Calculated properties

According to r²SCAN, Ca2N2S (C2/c) has a unit-cell edge length a of 13.74 Å, a b-axis length of 3.925 Å, a c-axis lattice parameter of 6.746 Å, a theoretical density of 2.663 g/cm³, a mean nearest-neighbour (NN) spacing of 1.998 Å and an angle between the a and c axes of the conventional cell of 105.9 deg.
At the r²SCAN level, Ag2GeS2Te (Imm2) shows a unit-cell edge length a of 4.138 Å, a b-axis length of 12.02 Å and a c-axis lattice parameter of 6.101 Å.
According to r²SCAN, a sheet of AcFI2 has a unit-cell edge length a of 4.452 Å and a thickness d from the bottommost to the topmost atom of 4.540 Å.
According to r²SCAN, In3Ga2PSb4 (Imm2) has a unit-cell edge length a of 4.410 Å, a b-axis length of 4.423 Å, a c-axis lattice parameter of 31.40 Å, a theoretical density of 5.434 g/cm³, a mean nearest-neighbour (NN) spacing of 2.683 Å and a shortest interatomic distance of 2.514 Å.
According to r²SCAN, nickel carbide (R-3c) has a unit-cell edge length a of 4.557 Å, a c-axis lattice parameter of 12.84 Å, a theoretical density of 8.116 g/cm³, a mean nearest-neighbour (NN) spacing of 1.871 Å and a smallest separation between any nickel atom and another atom of 1.871 Å. Experimentally, Ni3C (R-3c) has a = 4.583, c = 12.99 Å (trigonal). Experimentally, Ni3C (trigonal, R-3c) has a density of 7.957 g/cm³.
At the revTPSS level, CsLaP4O12 (P2_1) shows a unit-cell edge length a of 7.291 Å, a b-axis length of 9.381 Å, a c-axis lattice parameter of 8.957 Å and a β angle of 99.35 deg.
According to BLYP, CsCeCdSe3 (Cmcm) has a unit-cell edge length a of 4.552 Å, a b-axis length of 16.775 Å and a c-axis lattice parameter of 11.853 Å. As measured, it has a = 4.388, b = 15.758, c = 11.424 Å (153 K, diffraction, on the paper's own axes).
According to r²SCAN+D3(BJ), C22H12S2 (P2_1) (P = 6 GPa) has a unit-cell edge length a of 5.777 Å, a b-axis length of 6.567 Å, a c-axis lattice parameter of 15.64 Å, a theoretical density of 1.907 g/cm³, a mean nearest-neighbour (NN) spacing of 1.199 Å and a shortest bond length from C to its first coordination sphere of 1.077 Å. As measured, C22H12S2 (P21) has a = 6.187, b = 7.662, c = 16.21 Å (single crystal, 293 K, single-crystal X-ray diffraction, on the paper's own axes).